{"compound": "MoP", "space_group": "P-6m2, no. 187", "method": "r2SCAN", "volume [Å3/atom]": 14, "observed": "volume 14.35 Å³/atom (diffraction)"}
{"compound": "ScY3H4", "space_group": "P-43m, no. 215", "method": "r2SCAN", "volume [Å3/atom]": 17}
{"compound": "TaZrCN", "space_group": "P3m1, no. 156", "method": "revPBE", "volume [Å3/atom]": 12}
{"compound": "fcc Ca", "system": "P = 2 GPa", "method": "PBEsol", "volume [Å3/atom]": 37, "observed": "Ca (Fm-3m) at ambient pressure: volume 43.34 Å³/atom (diffraction)"}